DFT results

formula  space group  case  functional  remark  result  observed
Ba₂LaTaO₆  R-3  conduction electrons  HSE06 + SOC  -  thermopower at 900 K for a doping level of 1e+18 cm⁻³ -766 μV/K; thermopower at 900 K for a doping level of 1e+19 cm⁻³ -568 μV/K; thermopower at 900 K for a doping level of 1e+20 cm⁻³ -370 μV/K; thermopower at 900 K for a doping level of 1e+21 cm⁻³ -177 μV/K  -
C₆H₈CoO₄  C2/c  -  r2SCAN+rVV10  -  stiffness matrix element C44 14.8 GPa; stiffness matrix element C55 23.9 GPa; stiffness matrix element C66 28.0 GPa; stiffness matrix element C15 13.7 GPa; stiffness matrix element C25 12.9 GPa; stiffness matrix element C35 5.6 GPa  -
CuAl2Se3Br  Cm  -  DFT-r2SCAN  -  lowest ω_opt(Γ) (< 0 if imaginary) 47.80 cm^-1; average high-frequency dielectric constant 5.363; long-wavelength refractive index n∞ averaged over polarisation directions 2.316  -
C5H5N3O  P-1  at 4 GPa  r2SCAN+D3(BJ)  -  unit-cell parameter a 4.814 Å; b-axis length 5.458 Å; c-axis length 9.209 Å; ρ 1.845 g/cm³; average nearest-neighbour interatomic distance 1.143 Å; smallest first-neighbour distance of nitrogen 1.011 Å  C5H5N3O (P-1): a = 5.126, b = 5.71, c = 9.856 Å (100 K, high-resolution powder X-ray diffraction, on the paper's own axes)
AuTeI  P2₁/c  -  r2SCAN+D3  -  ΔHf -0.13 eV per atom  -
La₂MgCu₃  P-3m1  -  DFT-r2SCAN  -  L* value 81; a* value -3; b* value 9; chroma C* 9  -
(VO)₃(AsO₄)₂·2H₂O  P-1  -  r2SCAN+U  -  stiffness matrix element C44 43.0 GPa; stiffness matrix element C55 44.8 GPa; stiffness matrix element C66 56.0 GPa; stiffness matrix element C14 -2.8 GPa; stiffness matrix element C15 3.7 GPa; stiffness matrix element C16 3.3 GPa  -
Mg₃Cd₃S₂Se₄  P3m1  Hg_Cd center (next to 3 S and 1 Se), 1 in 12  DFT (LDA)  doubtful: it includes the strain energy of another functional's geometry  ΔE_sub 0.84 eV  -
Mo₂RhAl  P4/mmm  on the lattice of Mo2RhCo  DFT-r2SCAN  -  average nearest-neighbour interatomic distance 2.674 Å; average distance from the Al site to its 12 nearest neighbors 2.675 Å  -
MgBeSn₂P₄  I-4  at 300 K  DFT-r2SCAN  -  lattice thermal conductivity κL in the a direction 21 W m⁻¹ K⁻¹; κ_lat (b axis) 21 W m⁻¹ K⁻¹; κL along c 20 W m⁻¹ K⁻¹  -
Ge₃MoN₄  P-6m2  -  DFT-r2SCAN  -  ρ 5.36 g/cm³; energy above the lowest-energy combination of other phases 111 meV per atom; atomization energy per atom 4.71 eV per atom; DOS at EF 0.09 per eV per atom  -
CdHg₂ZnS₃Se  Pm  -  MACE-MPA-0 (machine-learned potential)  -  cell volume per atom 25.9 Å³ per atom  -
Sb2Te5  Fdd2  -  evGW0@r2SCAN  -  calculated lowest direct band-gap energy E_dir 1.209 eV  -
AuAlS2  Cc  -  DFT-r2SCAN  -  electron effective mass mn* (density of states) 0.43 mₑ; CB effective density of states at room temperature 7.2e+18 per cm³; spacing of the two lowest CBs 0.63 eV; valence-band hole effective mass 0.47 mₑ; hole DOS mass mdh 0.62 mₑ; valence band effective density of states Nv at room temperature 1.2e+19 per cm³  -
Zr₃Au₅  P4/mmm  -  DFT-r2SCAN  -  average Bader charge of Zr 1.73 e; average Bader charge of Au -1.04 e  -
YNi₂Al₂  I4/mmm  -  DFT-r2SCAN  -  EFG Vzz (Y) 7.63 ×10²¹ V/m²; yttrium electric field gradient (EFG) asymmetry parameter 0.00; EFG Vzz (Ni) 0.94 ×10²¹ V/m²; nickel electric field gradient (EFG) asymmetry parameter 0.00; Ni quadrupolar coupling constant CQ (absolute value) 3.70 MHz; frequency of the uppermost Ni NQR line 1.85 MHz  -
Ca₂AcPaSb₄  P2/m  -  r2SCAN+rVV10  -  calculated Eg^dir 0.48 eV; calculated Eg (with SOC) 0.28 eV  -
MnInHfS₃  Cmcm  -  DFT-HSE06  -  calculated energy band gap 0.00 eV  -
Hf₂Nb₅VS₁₂  P1  -  r2SCAN-L  doubtful: it includes the strain energy of another functional's geometry  ΔHf -1.25 eV per atom  -
Cr₃Rh₂N  P4₁32  -  DFT-r2SCAN  metallic, and in good metals electrons carry most of the heat  bulk modulus divided by modulus of rigidity 2.06; longitudinal speed of sound 5.78 km s⁻¹; shear sound velocity 3.14 km s⁻¹; vm 3.50 km s⁻¹; Debye temperature (ΘD) 453 K; minimum phonon thermal conductivity 1.3 W m⁻¹ K⁻¹  -
oxide argyrodite Li₆O(PO₄)Br  -  conduction electrons  HSE06 + SOC  -  highest power factor normalised by the relaxation time at room temperature 3.0 ×10¹⁰ W/(m K² s); highest power factor normalised by the relaxation time at 600 K 8.4 ×10¹⁰ W/(m K² s); highest power factor normalised by the relaxation time at 900 K 15 ×10¹⁰ W/(m K² s)  -
CuZn₂GaTe₄  I-42m  -  r2SCAN+rVV10 shifted to the HSE06 gap  -  calculated absorption onset energy minus bandgap 0.06 eV; direct absorption onset at α = 10 μm⁻¹ 2.52 eV; 589 nm absorption coefficient due to k-conserving transitions 3.6 per μm; maximum theoretical PV efficiency for a 0.5-micrometer-thick absorber (direct absorption only) 25.4 %  -
Ti3Ru3Si2Ge  P-6  -  MGGAC  -  calculated energy band gap 0.00 eV  -
SrCo₂(PO₄)₂  P-1  at 600 K  r2SCAN+U  -  cubic anharmonic force as a percentage of the harmonic force at classical thermal displacements 20; percentage share of four-phonon interactions in the scattering of heat-conducting phonons 27; percentage of lattice thermal conductivity from wave-like tunnelling 39  -